Calculated properties

Rb2In2(Te4O10)(TeO3)2 [P-1] by r2SCAN → Pugh's ratio B/G 1.66, vl 3.44 km/s, shear wave velocity 1.99 km/s, mean acoustic wave velocity 2.21 km/s, θ_Debye 252 K, minimum lattice contribution to the thermal conductivity 0.61 W/(m·K)
Hf3Cr2Ga6 [Pmmn] by r2SCAN (remark: metallic, and in good metals electrons carry most of the heat) → Pugh's ratio B/G 1.53, vl 4.67 km/s, shear wave velocity 2.76 km/s, mean acoustic wave velocity 3.06 km/s, θ_Debye 356 K, minimum lattice contribution to the thermal conductivity 0.87 W/(m·K)
Pt4Cu5Ge [P-1] by r2SCAN (remark: metallic, and in good metals electrons carry most of the heat) → Pugh's ratio B/G 3.25, vl 4.42 km/s, shear wave velocity 2.06 km/s, mean acoustic wave velocity 2.32 km/s, θ_Debye 292 K, minimum lattice contribution to the thermal conductivity 0.84 W/(m·K)
Ti12In3Al [P4/mmm] by r2SCAN (remark: metallic, and in good metals electrons carry most of the heat) → Pugh's ratio B/G 2.77, vl 5.19 km/s, shear wave velocity 2.56 km/s, mean acoustic wave velocity 2.88 km/s, θ_Debye 325 K, minimum lattice contribution to the thermal conductivity 0.83 W/(m·K)
Ni2PdP [Cmcm] by r2SCAN (remark: metallic, and in good metals electrons carry most of the heat) → Pugh's ratio B/G 2.99, vl 5.71 km/s, shear wave velocity 2.74 km/s, mean acoustic wave velocity 3.09 km/s, θ_Debye 403 K, minimum lattice contribution to the thermal conductivity 1.2 W/(m·K)
La2IrS [R-3m] by r2SCAN+rVV10 (remark: metallic, and in good metals electrons carry most of the heat) → Pugh's ratio B/G 2.26, vl 4.03 km/s, shear wave velocity 2.13 km/s, mean acoustic wave velocity 2.38 km/s, θ_Debye 239 K, minimum lattice contribution to the thermal conductivity 0.52 W/(m·K)
hexagonal Bi2Ge2Te5 by r2SCAN+rVV10 → Pugh's ratio B/G 1.45, vl 3.08 km/s, shear wave velocity 1.85 km/s, mean acoustic wave velocity 2.04 km/s, θ_Debye 194 K, minimum lattice contribution to the thermal conductivity 0.38 W/(m·K)
BaAgCrSe3 [P21/m] by r2SCAN → Pugh's ratio B/G 2.02, vl 3.73 km/s, shear wave velocity 2.04 km/s, mean acoustic wave velocity 2.27 km/s, θ_Debye 234 K, minimum lattice contribution to the thermal conductivity 0.52 W/(m·K)
ZrCoCu [Cmcm] by r2SCAN (remark: metallic, and in good metals electrons carry most of the heat) → Pugh's ratio B/G 2.86, vl 5.43 km/s, shear wave velocity 2.65 km/s, mean acoustic wave velocity 2.98 km/s, θ_Debye 364 K, minimum lattice contribution to the thermal conductivity 1.0 W/(m·K)
Nb2VFe3 [R-3m] by r2SCAN (remark: metallic, and in good metals electrons carry most of the heat) → Pugh's ratio B/G 2.28, vl 6.09 km/s, shear wave velocity 3.20 km/s, mean acoustic wave velocity 3.58 km/s, θ_Debye 444 K, minimum lattice contribution to the thermal conductivity 1.2 W/(m·K)
MgCdTeSe [Cc] by r2SCAN+rVV10 → Pugh's ratio B/G 3.16, vl 3.73 km/s, shear wave velocity 1.76 km/s, mean acoustic wave velocity 1.98 km/s, θ_Debye 189 K, minimum lattice contribution to the thermal conductivity 0.41 W/(m·K)
Ba2PdAg [P21/m] by r2SCAN (remark: metallic, and in good metals electrons carry most of the heat) → Pugh's ratio B/G 2.10, vl 2.70 km/s, shear wave velocity 1.46 km/s, mean acoustic wave velocity 1.63 km/s, θ_Debye 150 K, minimum lattice contribution to the thermal conductivity 0.30 W/(m·K)
Pd2AgSb2 [C2/m] by r2SCAN (remark: metallic, and in good metals electrons carry most of the heat) → Pugh's ratio B/G 4.03, vl 3.84 km/s, shear wave velocity 1.66 km/s, mean acoustic wave velocity 1.87 km/s, θ_Debye 204 K, minimum lattice contribution to the thermal conductivity 0.53 W/(m·K)
Ti3Pt4Bi2Sb2 [I-42m] by r2SCAN → Pugh's ratio B/G 2.77, vl 4.12 km/s, shear wave velocity 2.04 km/s, mean acoustic wave velocity 2.29 km/s, θ_Debye 243 K, minimum lattice contribution to the thermal conductivity 0.58 W/(m·K)
CaRh6SiP3 [P-6m2] by r2SCAN (remark: metallic, and in good metals electrons carry most of the heat) → Pugh's ratio B/G 3.00, vl 6.08 km/s, shear wave velocity 2.92 km/s, mean acoustic wave velocity 3.28 km/s, θ_Debye 404 K, minimum lattice contribution to the thermal conductivity 1.1 W/(m·K)
LaPd4Al [Cmmm] by r2SCAN (remark: metallic, and in good metals electrons carry most of the heat) → Pugh's ratio B/G 2.95, vl 4.61 km/s, shear wave velocity 2.23 km/s, mean acoustic wave velocity 2.50 km/s, θ_Debye 283 K, minimum lattice contribution to the thermal conductivity 0.73 W/(m·K)
Ca4Au5Si3 [Cm] by r2SCAN (remark: metallic, and in good metals electrons carry most of the heat) → Pugh's ratio B/G 2.10, vl 4.02 km/s, shear wave velocity 2.17 km/s, mean acoustic wave velocity 2.42 km/s, θ_Debye 263 K, minimum lattice contribution to the thermal conductivity 0.62 W/(m·K)
zircon-type ZrSiO4 by r2SCAN → Pugh's ratio B/G 2.13, vl 8.91 km/s, shear wave velocity 4.79 km/s, mean acoustic wave velocity 5.35 km/s, θ_Debye 717 K, minimum lattice contribution to the thermal conductivity 2.1 W/(m·K) [measured: longitudinal speed of sound 8.935 km/s (zircon, single crystal, 298 K, Hill average from single-crystal elastic constants, ultrasonic pulse), transverse speed of sound 4.828 km/s (zircon, single crystal, 298 K, Hill average from single-crystal elastic constants, ultrasonic pulse), mean speed of sound 5.351 km/s (measured elastic constants), Debye temperature 718 K (single crystal, from elastic constants, mean sound speed from measured single-crystal elastic constants)]
Ti2RhSi2 [P4/mbm] by r2SCAN (remark: metallic, and in good metals electrons carry most of the heat) → Pugh's ratio B/G 1.50, vl 7.69 km/s, shear wave velocity 4.57 km/s, mean acoustic wave velocity 5.06 km/s, θ_Debye 617 K, minimum lattice contribution to the thermal conductivity 1.6 W/(m·K)
Ag2SbBS4 [Pmn21] by r2SCAN → Pugh's ratio B/G 3.13, vl 4.21 km/s, shear wave velocity 1.99 km/s, mean acoustic wave velocity 2.24 km/s, θ_Debye 244 K, minimum lattice contribution to the thermal conductivity 0.61 W/(m·K)
ZrZn2Sn [P4/mmm] by r2SCAN (remark: metallic, and in good metals electrons carry most of the heat) → Pugh's ratio B/G 1.63, vl 4.89 km/s, shear wave velocity 2.84 km/s, mean acoustic wave velocity 3.16 km/s, θ_Debye 358 K, minimum lattice contribution to the thermal conductivity 0.85 W/(m·K)
CaSF [Cmce] by r2SCAN → Pugh's ratio B/G 1.93, vl 6.37 km/s, shear wave velocity 3.53 km/s, mean acoustic wave velocity 3.93 km/s, θ_Debye 453 K, minimum lattice contribution to the thermal conductivity 1.1 W/(m·K)
Eu2H3Br [P-3m1] by r2SCAN → Pugh's ratio B/G 1.57, vl 3.48 km/s, shear wave velocity 2.04 km/s, mean acoustic wave velocity 2.26 km/s, θ_Debye 263 K, minimum lattice contribution to the thermal conductivity 0.64 W/(m·K)
La3Rh7Cu2 [R-3m] by r2SCAN (remark: metallic, and in good metals electrons carry most of the heat) → Pugh's ratio B/G 3.54, vl 4.57 km/s, shear wave velocity 2.07 km/s, mean acoustic wave velocity 2.34 km/s, θ_Debye 267 K, minimum lattice contribution to the thermal conductivity 0.72 W/(m·K)